{"formula": "HfNb2Si2", "sg": "No. 127", "xc": "PBEsol+DMFT", "γel [mJ/(mol K²)]": 2.510}
{"formula": "MgMnFe2C", "sg": "No. 123", "xc": "r²SCAN", "energy above hull (E_hull) [meV/atom]": 95, "cohesion energy [eV atom⁻¹]": 4.31, "density of states at the Fermi level [per eV per atom]": 0.46, "bare linear specific-heat coefficient γb [mJ/(mol K²)]": 5.35, "D_calc [g/cm3]": 5.52}
{"formula": "Ag5In2Cl12", "sg": "No. 12", "xc": "r2SCAN+rVV10", "energy above hull (E_hull) [meV/atom]": 29, "cohesion energy [eV atom⁻¹]": 2.91, "density of states at the Fermi level [per eV per atom]": 0.09, "bare linear specific-heat coefficient γb [mJ/(mol K²)]": 3.8, "D_calc [g/cm3]": 4.41}
{"formula": "TiIrCuAl5", "sg": "No. 156", "case": "(0001) biaxial strain, ε = +1%", "xc": "PBEsol+DMFT", "γel [mJ/(mol K²)]": 8.392}
{"formula": "K2InTe2", "sg": "No. 36", "xc": "r2SCAN+rVV10", "energy above hull (E_hull) [meV/atom]": 64, "cohesion energy [eV atom⁻¹]": 2.82, "density of states at the Fermi level [per eV per atom]": 0.11, "bare linear specific-heat coefficient γb [mJ/(mol K²)]": 1.35, "D_calc [g/cm3]": 4.01, "ΔHf (incl. SOC) [eV atom⁻¹]": -0.918}
{"formula": "LaMn2SiGeC", "sg": "No. 99", "xc": "PBEsol+DMFT", "γel [mJ/(mol K²)]": 55.902}
{"formula": "Cr3B4", "sg": "No. 71", "xc": "r2SCAN+DMFT at 600 K with a fixed double counting", "minimum of the magnetic-ion character at the VBM and at the CBM (DMFT, 0 if gapless or if the gap is set by a wide band) [%]": 0.00, "electronic heat capacity coefficient by DMFT [mJ/(mol K²)]": 18.9}
{"formula": "BaPd4SnAs2", "sg": "No. 123", "xc": "r²SCAN", "energy above hull (E_hull) [meV/atom]": 77, "cohesion energy [eV atom⁻¹]": 4.08, "density of states at the Fermi level [per eV per atom]": 0.48, "bare linear specific-heat coefficient γb [mJ/(mol K²)]": 8.96, "D_calc [g/cm3]": 8.43, "ΔHf (incl. SOC) [eV atom⁻¹]": -0.650}
{"formula": "A15 Nb3Sb", "xc": "r2SCAN, quasi-harmonic to first order, at constant pressure, with the electrons' part, if any", "CP (r²SCAN, T = 300 K) [J/(mol K)]": 96.4, "measured": "Nb0.75Sb0.25 (alloy, Pm-3n): heat capacity 24.45 J/(mol K) (300 K, heat-pulse calorimetry)"}
{"formula": "Zr3NbSe8", "sg": "No. 166", "xc": "r2SCAN+rVV10", "energy above hull (E_hull) [meV/atom]": 51, "cohesion energy [eV atom⁻¹]": 5.24, "density of states at the Fermi level [per eV per atom]": 0.25, "bare linear specific-heat coefficient γb [mJ/(mol K²)]": 7.0, "D_calc [g/cm3]": 5.46}
{"formula": "Ca2TaMoO6", "sg": "No. 14", "xc": "r2SCAN+U", "constant-volume heat capacity (Cv, 50 K) [J/(mol K)]": 25, "constant-volume heat capacity (Cv, 100 K) [J/(mol K)]": 81, "constant-volume heat capacity (Cv, 200 K) [J/(mol K)]": 158, "constant-volume heat capacity (Cv, 298 K) [J/(mol K)]": 196, "constant-volume heat capacity (Cv, 600 K) [J/(mol K)]": 233, "constant-volume heat capacity (Cv, 1000 K) [J/(mol K)]": 243}
{"formula": "K2ReF6", "sg": "No. 164", "xc": "r²SCAN", "constant-volume heat capacity (Cv, 50 K) [J/(mol K)]": 63.0, "constant-volume heat capacity (Cv, 100 K) [J/(mol K)]": 121.5, "constant-volume heat capacity (Cv, 200 K) [J/(mol K)]": 171.9, "constant-volume heat capacity (Cv, 298 K) [J/(mol K)]": 194.4, "constant-volume heat capacity (Cv, 600 K) [J/(mol K)]": 216.0, "constant-volume heat capacity (Cv, 1000 K) [J/(mol K)]": 221.4}